First-principles data

compound	symmetry	theory	double refraction	index of refraction	experimental value
K2NiTe	Cmcm, #63	r2SCAN, of the electrons alone, at long wavelengths	2.217	3.307	-
WOI3	Immm, #71	r2SCAN, of the electrons alone, at long wavelengths	1.003	3.184	-
NaZn4P3	P4/mmm, #123	r2SCAN, of the electrons alone, at long wavelengths	0.407	3.073	-
AsTeI	P3m1, #156	r2SCAN, of the electrons alone, at long wavelengths	1.260	3.937	-
Li2SrNb2O7	Cmcm	HSE06, of the electrons alone, at long wavelengths	0.089	2.080	-
Rb2CuVS4	Fddd, #70	r2SCAN, of the electrons alone	0.480	2.130	-
TlIBrF	P21/m	r2SCAN, of the electrons alone	0.562	2.110	-
LiBe2F5	C2/c, #15	r2SCAN, of the electrons alone, at long wavelengths	0.006	1.334	-
BaMg2F6	P4/mmm	r2SCAN, of the electrons alone, at long wavelengths	0.027	1.438	-
Hg(IO3)2	P21	r2SCAN, of the electrons alone, at long wavelengths	0.195	2.098	-
PbGe2Br3Cl3	P31m	r2SCAN, of the electrons alone, at long wavelengths	0.397	2.222	-
NaZn2Cl5	P21, #4	r2SCAN, of the electrons alone, at long wavelengths	0.026	1.646	-
NaCu2NbS4	P-42m, #111	r2SCAN, of the electrons alone, at long wavelengths	0.543	2.096	-
rubidium germanium chloride	P21/m, #11	HSE06, of the electrons alone, at long wavelengths	0.095	1.635	-
CsLaO2	P63/mmc, #194	HSE06, of the electrons alone, at long wavelengths	0.072	1.911	-
MgZrRhTl	F-43m, #216	r2SCAN, of the electrons alone, at long wavelengths	0.000	4.760	-
Ba2ZnSi2O7	C2/c, #15	r2SCAN, of the electrons alone, at long wavelengths	0.024	1.736	-
ordered LiSrSb0.5P0.5	P-6m2, #187	r2SCAN, of the electrons alone, at long wavelengths	0.210	2.783	-
CsNiCl3-type caesium cadmium bromide	-	r2SCAN, of the electrons alone, at long wavelengths	0.040	1.818	refractive index = 1.76 (at 1000 nm, quoted in a review table)
β-diantimony tetroxide	C2/c, #15	r2SCAN, of the electrons alone, at long wavelengths	0.159	2.200	SbO2 (cervantite, Pna21): refractive index = 2 (at 589 nm)
Cs2NiP2	Cmcm	r2SCAN, of the electrons alone, at long wavelengths	0.773	2.681	-
Cs3BAs2	Immm, #71	r2SCAN, of the electrons alone, at long wavelengths	0.444	2.117	-
Lu2WMoN6	Pc	r2SCAN, of the electrons alone, at long wavelengths	0.186	3.464	-
MgBe2Cl6	C2/m	r2SCAN, of the electrons alone, at long wavelengths	0.039	1.706	-